First-principles data

Task: estimate the r2SCAN+rVV10 result for PaBi2Rb2S6 in C2/m.
Answer: Pa 5f electron count per atom (filled states) 1.8, mean energy of the filled protactinium 5f states measured from the valence band edge -1.23 eV, S 3p electron count per atom (filled states) 4.7 and mean energy of the filled sulfur 3p states measured from the valence band edge -3.53 eV

Q: What does DFT-r2SCAN give for Pd9Mg2Sb in P4/mmm?
A: The Re(ε) at 633 nm is -6.9 and the dielectric loss factor ε″ at 633 nm wavelength is 24.

Task: estimate the r2SCAN+rVV10 result for C26H32N2O2 in P1.
Answer: effective electron mass at 2° to the [1−10] direction 2.1 mₑ and effective electron mass at 22° to the [110] direction 6.5 mₑ

Q: What does DFT-r2SCAN give for AlGa2BN4 in P-42m?
A: The elastic constant C13 is 169.5 GPa, the elastic constant C33 is 356.7 GPa, the elastic constant C44 is 198.8 GPa, the isotropic Poisson ratio (VRH) is 0.235, the empirical-model Hv is 22.80 GPa and the polycrystalline longitudinal sound velocity is 9.299 km s⁻¹.

Task: estimate the DFT-HSE06 result for Bi3Sn in Pmm2.
Answer: calculated energy gap 0.0 eV

Task: estimate the DFT-r2SCAN result for Pt2Rh3V4 in C2/m.
Answer: incompressibility 225 GPa

Task: estimate the r2SCAN+rVV10 result for the (100) surface of antiperovskite La3InN in Pm-3m (ending in LaIn over La2N).
Answer: work function φ 2.9 eV

Task: estimate the DFT-r2SCAN result for CaAu2GaSn in P4/nmm.
Answer: worst-axis ρ0λ 31.8 ×10⁻¹⁶ Ω m²

Task: estimate the B3LYP result for chalcopyrite MgSiP2.
Answer: V/N 21 Å^3/atom
In experiments on it, the volume is 20.65 Å³/atom (diffraction).

Q: What does r2SCAN+rVV10 give for tetragonal SrMoO4(112) grown on rhombohedral BaGeF6(10-10)?
A: The ideal work of separation is 0.52 J m-2, the shortest interfacial contact distance is 2.52 Å and the interfacial dipole energy is 0.29 eV.

Q: What does DFT-HSE06 give for AgSbBr4 in C2/c?
A: The calculated energy gap is 2.8 eV.

Task: estimate the r2SCAN+U result for VUF6 in Fm-3m.
Answer: magnetic moment per atom 0.6 μ_B/atom